Simulation summary

Measurements on FRb (Fm-3m) find a bulk modulus of 26.2 GPa. When rock-salt FRb is calculated with DFT (r2SCAN), the rate of change of the top mode's frequency with pressure is 13.5 cm-1/GPa, the Grüneisen constant of the highest-frequency vibration is 2.60, the minimum mode Grüneisen parameter for frequencies at or above 50 cm-1 is 2.6 and the volumetric elastic modulus is 30 GPa.
When AgCu2F6 (C2/m) is calculated with DFT (r2SCAN), the rate of change of the top mode's frequency with pressure is 4.7 cm-1/GPa, the Grüneisen constant of the highest-frequency vibration is 0.62, the minimum mode Grüneisen parameter for frequencies at or above 50 cm-1 is -1.0 and the volumetric elastic modulus is 62 GPa.
When ordered Ba₀.₂Sr₀.₈O (C2/m, monoclinic) is calculated with DFT (r2SCAN), the rate of change of the top mode's frequency with pressure is 4.9 cm-1/GPa, the Grüneisen constant of the highest-frequency vibration is 1.06, the minimum mode Grüneisen parameter for frequencies at or above 50 cm-1 is 0.9 and the volumetric elastic modulus is 88 GPa.
We ran DFT (r2SCAN) on CrMn₂SSe₃ (Cm, monoclinic) and found that its rate of change of the top mode's frequency with pressure is 3.0 cm-1/GPa, its Grüneisen constant of the highest-frequency vibration is 0.56, its minimum mode Grüneisen parameter for frequencies at or above 50 cm-1 is 0.3 and its volumetric elastic modulus is 57 GPa.
We ran DFT (r2SCAN) on Ca₂O₃Zn (Cmc2₁, orthorhombic) and found that its rate of change of the top mode's frequency with pressure is 5.3 cm-1/GPa, its Grüneisen constant of the highest-frequency vibration is 0.98, its minimum mode Grüneisen parameter for frequencies at or above 50 cm-1 is -1.4 and its volumetric elastic modulus is 100 GPa.
We ran r²SCAN+rVV10 on CdInSbTe (R3m, rhombohedral) and found that its rate of change of the top mode's frequency with pressure is 5.7 cm-1/GPa, its Grüneisen constant of the highest-frequency vibration is 1.38, its minimum mode Grüneisen parameter for frequencies at or above 50 cm-1 is 0.8 and its volumetric elastic modulus is 44 GPa.
In experiments on NNb (Fm-3m), the bulk modulus is 348 GPa. When NNb (Fm3̄m, cubic) is calculated with DFT (r2SCAN), the rate of change of the top mode's frequency with pressure is 3.9 cm-1/GPa, the Grüneisen constant of the highest-frequency vibration is 3.27, the minimum mode Grüneisen parameter for frequencies at or above 50 cm-1 is 3.27 and the volumetric elastic modulus is 323 GPa.
When stannite Cu₂MnS₄Sn is calculated with DFT (r2SCAN), the rate of change of the top mode's frequency with pressure is 6.4 cm-1/GPa, the Grüneisen constant of the highest-frequency vibration is 1.37, the minimum mode Grüneisen parameter for frequencies at or above 50 cm-1 is -1.4 and the volumetric elastic modulus is 72 GPa.
When BiGdO₄ (C2/c, monoclinic) is calculated with DFT (r2SCAN), the rate of change of the top mode's frequency with pressure is 4.8 cm-1/GPa, the Grüneisen constant of the highest-frequency vibration is 1.02, the minimum mode Grüneisen parameter for frequencies at or above 50 cm-1 is -0.7 and the volumetric elastic modulus is 135 GPa.
When 6H-Ba₃CoO₉Sb₂ is calculated with r²SCAN+U, the rate of change of the top mode's frequency with pressure is 7.6 cm-1/GPa, the Grüneisen constant of the highest-frequency vibration is 1.16, the minimum mode Grüneisen parameter for frequencies at or above 50 cm-1 is 0.37 and the volumetric elastic modulus is 114 GPa.
In the lab, SnS2 (berndtite, P-3m1) shows a bulk modulus of 29 GPa (single crystal, isothermal, linear P-V fit to 5 GPa, static compression). When SnS2 (Fd-3m) is calculated with DFT (r2SCAN), the rate of change of the top mode's frequency with pressure is 4.2 cm-1/GPa, the Grüneisen constant of the highest-frequency vibration is 0.58, the minimum mode Grüneisen parameter for frequencies at or above 50 cm-1 is -0.4 and the volumetric elastic modulus is 45 GPa.
When Ni3Ti-type HfPt₃ is calculated with DFT (r2SCAN), the rate of change of the top mode's frequency with pressure is 1.9 cm-1/GPa, the Grüneisen constant of the highest-frequency vibration is 2.55, the minimum mode Grüneisen parameter for frequencies at or above 50 cm-1 is 1.8 and the volumetric elastic modulus is 250 GPa.
When Mg₄N₁₂P₆S (I4̄3m, cubic) is calculated with DFT (r2SCAN), the rate of change of the top mode's frequency with pressure is 5.7 cm-1/GPa, the Grüneisen constant of the highest-frequency vibration is 0.74, the minimum mode Grüneisen parameter for frequencies at or above 50 cm-1 is -0.86 and the volumetric elastic modulus is 153 GPa.
When BaNb₄O₁₁ (P6₃22, hexagonal) is calculated with DFT (r2SCAN), the rate of change of the top mode's frequency with pressure is 5.1 cm-1/GPa, the Grüneisen constant of the highest-frequency vibration is 1.00, the minimum mode Grüneisen parameter for frequencies at or above 50 cm-1 is -1.7 and the volumetric elastic modulus is 171 GPa.
When F₁₂OTl₂Zr₃ (R3̄m, rhombohedral) is calculated with DFT (r2SCAN), the rate of change of the top mode's frequency with pressure is 4.6 cm-1/GPa, the Grüneisen constant of the highest-frequency vibration is 0.44, the minimum mode Grüneisen parameter for frequencies at or above 50 cm-1 is 0.2 and the volumetric elastic modulus is 62 GPa.
When fcc H₂Nb is calculated with DFT (r2SCAN), the rate of change of the top mode's frequency with pressure is 8.1 cm-1/GPa, the Grüneisen constant of the highest-frequency vibration is 1.17, the minimum mode Grüneisen parameter for frequencies at or above 50 cm-1 is 1.17 and the volumetric elastic modulus is 187 GPa.
When Fe₇Pt (Im3̄m, cubic) is calculated with DFT (r2SCAN), the rate of change of the top mode's frequency with pressure is 3.3 cm-1/GPa, the Grüneisen constant of the highest-frequency vibration is 2.10, the minimum mode Grüneisen parameter for frequencies at or above 50 cm-1 is 1.35 and the volumetric elastic modulus is 194 GPa.
We ran DFT (r2SCAN) on AlNZr₃ (Cmcm, orthorhombic) and found that its rate of change of the top mode's frequency with pressure is 4.9 cm-1/GPa, its Grüneisen constant of the highest-frequency vibration is 1.41, its minimum mode Grüneisen parameter for frequencies at or above 50 cm-1 is 0.6 and its volumetric elastic modulus is 145 GPa.
We ran DFT (r2SCAN) on SrCu3Ru4O12 (Im-3) and found that its rate of change of the top mode's frequency with pressure is 4.7 cm-1/GPa, its Grüneisen constant of the highest-frequency vibration is 1.87, its minimum mode Grüneisen parameter for frequencies at or above 50 cm-1 is -0.05 and its volumetric elastic modulus is 234 GPa.
We ran DFT (r2SCAN) on MnS₈Ta₄ (P6₃/mmc, hexagonal) and found that its rate of change of the top mode's frequency with pressure is 2.4 cm-1/GPa, its Grüneisen constant of the highest-frequency vibration is 0.38, its minimum mode Grüneisen parameter for frequencies at or above 50 cm-1 is 0.38 and its volumetric elastic modulus is 63 GPa.
As measured, CeCoIn5 (P4/mmm) has a bulk modulus of 78.2 GPa (tetragonal HoCoGa5 type, powder, 295 K, high-pressure x-ray diffraction). When CeCoIn₅ (P4/mmm, tetragonal) is calculated with DFT (r2SCAN), the rate of change of the top mode's frequency with pressure is 5.9 cm-1/GPa, the Grüneisen constant of the highest-frequency vibration is 2.05, the minimum mode Grüneisen parameter for frequencies at or above 50 cm-1 is 1.4 and the volumetric elastic modulus is 65 GPa.
When L12 Mn₃Sb (Pm3̄m, cubic) is calculated with DFT (r2SCAN), the rate of change of the top mode's frequency with pressure is 5.9 cm-1/GPa, the Grüneisen constant of the highest-frequency vibration is 1.86, the minimum mode Grüneisen parameter for frequencies at or above 50 cm-1 is 1.7 and the volumetric elastic modulus is 69 GPa.
When ClHOPb (C2/m, monoclinic) is calculated with r²SCAN+rVV10, the rate of change of the top mode's frequency with pressure is 4.3 cm-1/GPa, the Grüneisen constant of the highest-frequency vibration is 0.04, the minimum mode Grüneisen parameter for frequencies at or above 50 cm-1 is -0.56 and the volumetric elastic modulus is 37 GPa.
When Nb6Co16Si7 (Fm-3m) is calculated with DFT (r2SCAN), the rate of change of the top mode's frequency with pressure is 3.5 cm-1/GPa, the Grüneisen constant of the highest-frequency vibration is 1.66, the minimum mode Grüneisen parameter for frequencies at or above 50 cm-1 is 0.98 and the volumetric elastic modulus is 228 GPa.